Calculated properties

According to r²SCAN, an Al₉NiCa(112̄0) slab (P6₃/mmc, #194) (treated as non-magnetic) has a work function φ of 3.95 eV.
According to r²SCAN, TaW₅ (P4/mmm, #123) (+2% biaxial strain in (001), no Poisson relaxation) has a theoretical band gap E_g of 0.00 eV.
According to GGA-PBEsol, cryolite (sodium hexafluoroaluminate) has a formation enthalpy of -3.13 eV atom⁻¹. In experiments on it, the formation enthalpy is -3297 kJ/mol (cryolite, monoclinic, 298 K).
At the rev-vdW-DF2 level, Lu₂S₂Te (Immm, #71) shows a conduction-band effective mass of 0.52 m_0.
At the r²SCAN level, Nb5MnRu10B4 (P4/m) shows a mean atoms-in-molecules (AIM) charge on Nb of 1.35 e, a mean atoms-in-molecules (AIM) charge on Mn of 0.64 e, a mean atoms-in-molecules (AIM) charge on Ru of -0.63 e and a mean atoms-in-molecules (AIM) charge on B of -0.28 e.
According to r²SCAN, AgAsO2 (C2) has a highest infrared-active longitudinal optical mode frequency of 810 cm^-1.
At the r²SCAN level, GaZn₅Sr₆ (Cmmm, #65) shows a width of the energy range where the principal components of Re ε differ in sign of 0.00 eV and a mean imaginary part of the interband dielectric function from 800 to 2500 nm of 28.
According to MEAM (force field), Mo (Im-3m) (-1.6% biaxial strain in the (110) plane) has a mean atomic volume of 15.3 A^3/atom. Experiment gives unstrained Mo (Im-3m) a volume of 15.58 Å³/atom (diffraction).
According to r²SCAN, YIr2Ga2 (I4/mmm) has a Fermi-level density of states of 0.38 per eV per atom.
At the r²SCAN+U shifted to the HSE06 gap level, NiRaO₂ (Cmcm, #63) shows a n (E ∥ a, λ = 589 nm) of 2.18, a refractive index n_b at 589 nm of 2.11 and a c-axis refractive index at 589 nm of 2.38.
At the HSE level, a random solid solution of La₃Ir₀.₃₇₅Nb₀.₆₂₅O₇ (Cmcm, #63) shows a theoretical band gap E_g of 1.77 eV.
At the r²SCAN+SOC level, conduction electrons in CaSr₂PN (P4/mmm, #123) (remark: The undoped crystal's own electrons and holes change the coefficient by 10 μV/K or more up to 10¹⁸ per cm³ at 900 K, and the second set's often at heavier doping and lower temperature too. Those values hang on the gap, and on giving electrons and holes the same relaxation time. r2SCAN usually makes a gap too narrow. HSE06 gives these bands a gap of 1.06 eV) shows a peak relaxation-time-normalized power factor at 300 K of 3.3 ×10¹⁰ W/(m K² s), a peak relaxation-time-normalized power factor at 600 K of 12 ×10¹⁰ W/(m K² s) and a peak relaxation-time-normalized power factor at 900 K of 24 ×10¹⁰ W/(m K² s).